Computed values

Q: What does r²SCAN give for orthorhombic CsCaP3O9 (space group #62) (remark: without LO-TO splitting)?
A: The highest optical phonon frequency at Γ is 1353 cm^-1.

Q: What does PBEsol give for orthorhombic Li3VSe2Te2 (space group #35) (cell parameters taken from Li3NbSe2Te2) (remark: without LO-TO splitting)?
A: The highest optical phonon frequency at Γ is 413 cm^-1.

Task: estimate the PBEsol result for NaMgBi (space group F-43m) (remark: without LO-TO splitting).
Answer: highest optical phonon frequency at Γ 189 cm^-1

Task: estimate the r²SCAN result for 6H-perovskite Ba3YRu2O9 (remark: without LO-TO splitting).
Answer: highest optical phonon frequency at Γ 792 cm^-1

Task: estimate the r²SCAN result for triclinic BiGeF5 (space group #1) (remark: without LO-TO splitting).
Answer: highest optical phonon frequency at Γ 531 cm^-1

Q: What does PET-OMAD-S+D3(BJ) (machine-learned potential) give for tetragonal ordered Ba0.75Ca0.25Te (space group #123) (remark: without LO-TO splitting)?
A: The highest optical phonon frequency at Γ is 167 cm^-1.

Task: estimate the SevenNet-l3i5 (machine-learned potential) result for BaV2HfO6 (space group P4/mmm) (remark: without LO-TO splitting).
Answer: highest optical phonon frequency at Γ 812 cm^-1

Q: What does PBEsol give for orthorhombic Al3PAsSb (space group #44) (remark: without LO-TO splitting)?
A: The highest optical phonon frequency at Γ is 401 cm^-1.

Task: estimate the MACE-MPA-0 (machine-learned potential) result for trigonal LuGa3Al2P6 (space group #156) (remark: without LO-TO splitting).
Answer: highest optical phonon frequency at Γ 441 cm^-1

Task: estimate the r²SCAN result for Ta2Hf5 (space group I4/mmm) (remark: without LO-TO splitting).
Answer: highest optical phonon frequency at Γ 159 cm^-1

Task: estimate the SevenNet-0 (machine-learned potential) result for PbMnF6 (space group R-3) (remark: without LO-TO splitting).
Answer: highest optical phonon frequency at Γ 486 cm^-1

Q: What does r²SCAN give for rhombohedral Ba3LaRhO6 (space group #167) (remark: without LO-TO splitting)?
A: The highest optical phonon frequency at Γ is 519 cm^-1.

Task: estimate the PET-MAD-S 1.6 (machine-learned potential) result for orthorhombic ordered BeCdSe0.5Te1.5 (space group #38) (remark: without LO-TO splitting).
Answer: highest optical phonon frequency at Γ 458 cm^-1

Q: What does PBEsol give for monoclinic ordered Si0.5Ge0.125Sn0.375 (space group #3) (+2.4% uniaxial deformation along [001]) (remark: without LO-TO splitting)?
A: The highest optical phonon frequency at Γ is 410 cm^-1.

Q: What does SevenNet-0 (machine-learned potential) give for Ta2O5 (space group Cmmm) (at 3 GPa) (remark: without LO-TO splitting)?
A: The highest optical phonon frequency at Γ is 837 cm^-1.

Q: What does PBEsol give for rhombohedral KDyTe2 (space group #166) (remark: without LO-TO splitting)?
A: The highest optical phonon frequency at Γ is 137 cm^-1.

Task: estimate the PET-MAD-S 1.6 (machine-learned potential) result for orthorhombic CaScZn4 (space group #47) (remark: without LO-TO splitting).
Answer: highest optical phonon frequency at Γ 227 cm^-1

Q: What does r²SCAN give for triclinic Bi3O5 (space group #2) (remark: has imaginary modes; without LO-TO splitting)?
A: The highest optical phonon frequency at Γ is 598 cm^-1.

Task: estimate the HSE06 result for hexagonal LaCuTe (space group #187) (cell parameters taken from LaPdTe) (remark: without LO-TO splitting).
Answer: highest optical phonon frequency at Γ 162 cm^-1

Q: What does PET-MAD-S 1.6 (machine-learned potential) give for rhombohedral Ca2AuN (space group #166) (remark: without LO-TO splitting)?
A: The highest optical phonon frequency at Γ is 406 cm^-1.

Task: estimate the PET-OMat-S (machine-learned potential) result for CaAu4In2Sn (space group R-3m) (remark: without LO-TO splitting).
Answer: highest optical phonon frequency at Γ 174 cm^-1

Task: estimate the PET-OMAD-S (machine-learned potential) result for monoclinic PTeSe (space group #12) (remark: without LO-TO splitting).
Answer: highest optical phonon frequency at Γ 338 cm^-1

Task: estimate the HSE12s result for tetragonal Sr2Pd4ZnPb3 (space group #115) (remark: without LO-TO splitting).
Answer: highest optical phonon frequency at Γ 171 cm^-1

Task: estimate the PBEsol result for vacancy-ordered double perovskite Cs2ZrBr6 (space group Fm-3m) (remark: without LO-TO splitting).
Answer: highest optical phonon frequency at Γ 225 cm^-1

Q: What does PBEsol give for RuNi3Si8 (space group Pm-3m) (remark: without LO-TO splitting)?
A: The highest optical phonon frequency at Γ is 443 cm^-1.

When CH4N2O (P-421m) is measured, the highest zone-centre phonon is 3453 cm⁻¹ (film, FTIR transmission).
Task: estimate the HSE06+D3 result for urea (CH4N2O) (remark: without LO-TO splitting).
Answer: highest optical phonon frequency at Γ 3640 cm^-1

Q: What does PET-OMat-S (machine-learned potential) give for cubic CaLaZn4 (space group #216) (remark: without LO-TO splitting)?
A: The highest optical phonon frequency at Γ is 163 cm^-1.

Task: estimate the r2SCAN+rVV10 result for triclinic Ag3(CO3)2 (space group #2) (remark: without LO-TO splitting).
Answer: highest optical phonon frequency at Γ 1503 cm^-1

Q: What does PBEsol give for tetragonal Mn4Pd3Ni (space group #123) (remark: without LO-TO splitting)?
A: The highest optical phonon frequency at Γ is 251 cm^-1.

Q: What does r2SCAN+rVV10 give for orthorhombic Fr2BeTe2 (space group #72) (remark: without LO-TO splitting)?
A: The highest optical phonon frequency at Γ is 429 cm^-1.

Q: What does PET-OMAD-S (machine-learned potential) give for Sc4Ir2Mg (space group R-3m) (remark: without LO-TO splitting)?
A: The highest optical phonon frequency at Γ is 308 cm^-1.

Q: What does PBEsol give for rhombohedral Pb2CdSnS4 (space group #166) (cell parameters taken from Pb2CdSnSe4) (remark: without LO-TO splitting)?
A: The highest optical phonon frequency at Γ is 208 cm^-1.